[HSE06, with r2SCAN's spin-orbit correction] BiCuP2Se6 in R-3, No. 148: calculated bandgap of the PV cell absorber = 1.51 eV [observed: BiCuP2Se6 (P-31c): band gap = 1.2 eV (powder, 295 K, diffuse reflectance)]